Simulation summary

Calculations on Pd₂CuZn in Fm-3m (spin-restricted) with DFT (r2SCAN) yield an elastic shear modulus of 62 GPa and a tensile modulus of 165 GPa. Calculations on PdNi₇ in P2/m with MEAM (force field) yield a minimum optical phonon frequency ω_min at the Γ point (imaginary modes negative) of 98.35 cm-1. With hybrid DFT (HSE06), we obtain for Cu₂SiS₃ in Imm2 a calculated smallest direct band-gap energy E_g,dir of 1.23 eV, a D_calc of 3.91 g/cm3 and a decomposition energy ΔE_d (compound minus competing phases) of 14 meV atom⁻¹. As measured, Cu2SiS3 (Cc) has a band gap of 2.56 eV (powder). As measured, Cu2SiS3 (tetragonal) has a density of 3.63 g/cm³ (300 K, low-temperature allotrope). With DFT-PBE, we obtain for SrPbZr₂O₆ in Pmm2 (biaxial ε_∥ = -0.8%, (010) plane) (remark: doubtful) a harmonic mean of the directional hole effective masses of 1.923 m_0. Calculations on white tin (Sn) (biaxially strained by +4.5% in the (001) plane, cell otherwise fixed) with DFT-PBE yield a minimum optical phonon frequency ω_min at the Γ point (imaginary modes negative) of 29.07 cm-1. Calculations on YSc₃AlN₅ in Cm with DFT (r2SCAN) yield an electron band mass of 0.30 m_0. With the study of a defect (r2SCAN, against HSE06's band edges), we obtain for interstitial H in half-Heusler LiMgSb in F-43m a ΔH_f of the defect at E_F = E_VBM + E_g/2 in its most favorable growth limit of 2.07 eV and a formation energy of interstitial H⁺ with the Fermi level at the valence band maximum of 1.30 eV. With DFT-PBE, we obtain for MgGeN₂ in R-3m (+1.6% axial strain in the [0001] direction) an E(ε) − E(0) of 3.041 meV atom⁻¹ and a uniaxial stress (tension positive) of 6.357 GPa. Calculations on LiAlB₄ in P6/mmm with DFT (r2SCAN) yield a D_calc of 2.47 g/cm3, a decomposition energy ΔE_d (compound minus competing phases) of 66 meV atom⁻¹, an energy of cohesion of 5.13 eV/atom and an electronic DOS g(E_F) of 0.19 per eV per atom. Calculations on PbNi₂F₆ in Fm-3m with r2SCAN+U yield a largest atomic magnetic moment of 1.72 Bohr magnetons, a saturation magnetization of 0.00 T and an E(lowest non-FM order) − E(FM) of -81 meV per magnetic atom. Calculations on the (11-20) surface of HgZnTe₂ in R3m (4.4 Å thick film) with DFT-PBEsol yield an avg. NN distance r_NN of 2.615 Å, a film thickness (nucleus to nucleus) of 2.926 Å and a shortest nearest-neighbor distance of 2.559 Å. With r2SCAN+rVV10, we obtain for tetragonal GeAs a volume per atom of 20.1 Å3/atom. Calculations on Ti₃O₅F₂ in I-4m2 with vdW-DF3-opt2 yield a net magnetic moment μ of 0.00 μB per atom. With r2SCAN+D3, we obtain for Lu₂(CN₂)₃ in P6/mmm a D_calc of 4.27 g/cm3 and a decomposition energy ΔE_d (compound minus competing phases) of 38 meV atom⁻¹. With PET-MAD-S 1.6 (machine-learned potential), we obtain for SbAl3As4 in P-43m a volume per atom of 25.3 Å3/atom. With hybrid DFT (HSE06), we obtain for Li₃LaBi₂ in P-3m1 a calculated smallest direct band-gap energy E_g,dir of 1.09 eV. With G0W0 from HSE06, we obtain for MnFeO₃ in P-1 (start: HSE06) a QP energy gap E_g from HSE06-based G0W0 of 2.40 eV, a smallest same-spin direct gap from G0W0 on top of HSE06 of 2.54 eV, a CBM exchange splitting (G0W0, HSE06 starting point) of 1.90 eV and a VBM exchange splitting ΔE_ex (G₀W₀/HSE06) of 1.00 eV. Calculations on Ta3O7 in I-4m2 with DFT (r2SCAN) yield a D_calc of 7.99 g/cm3, an energy of cohesion of 7.35 eV/atom and an electronic DOS g(E_F) of 0.272 per eV per atom. With DFT (r2SCAN), we obtain for WMoC in I-4m2 a basal-plane ρλ of 12.35 10⁻¹⁶ Ω m², a ρ_0 × λ (∥ c) of 12.89 10⁻¹⁶ Ω m², a Poisson's ratio (Hill) of 0.251, a polycrystalline longitudinal elastic wave velocity v_l of 6.562 km s⁻¹, an aggregate shear-wave velocity V_S of 3.784 km s⁻¹ and an elastic Debye temperature θ_D of 542.0 K. With an independent-particle absorption spectrum (r2SCAN+rVV10, shifted to HSE06's gap), we obtain for K₂ZnTe₂ in Ibam an independent-particle electronic dielectric constant of 4.81, an Abbe number V_d of 11.2, a spread of the absorption onset energy E_onset between polarisations of 0.22 eV and a calculated optical absorption edge minus bandgap of 0.41 eV. Calculations on CrN in P6₃mc (spin-restricted) with DFT-PBE yield a D_calc of 6.72 g/cm3, an energy of cohesion of 5.21 eV/atom and an electronic DOS g(E_F) of 0.59 per eV per atom. In the lab, CrN (NaCl type, Fm-3m) shows a density of 6.1 g/cm³ (X-ray density, X-ray powder diffraction). In the lab, CrN (rock-salt, Fm-3m) shows a cohesive energy of 5.15 eV per atom. Calculations on LaSI in P21/c with DFT (r2SCAN) yield a net magnetic moment μ of 0.00 μB per atom. Calculations on Be₂In₂Te₅ in C2 with DFT (r2SCAN) yield a D_calc of 5.37 g/cm3, a decomposition energy ΔE_d (compound minus competing phases) of 20 meV atom⁻¹ and an energy of cohesion of 3.08 eV/atom. With GLLB-SC, we obtain for double perovskite Cs₂AgInF₆ in Fm-3m (-3% axial strain in the [001] direction) a calculated direct band gap of 4.834 eV.